First-principles data

According to DFT (r2SCAN), the (100) facet of indium monotelluride-I (thickness t = 12.9 Å) has a theoretical direct band gap of 0.579 eV. In the lab, bulk InTe (tetragonal TlSe-type, I4/mcm) shows a band gap of 0.4 eV (77 K, scanning tunnelling spectroscopy).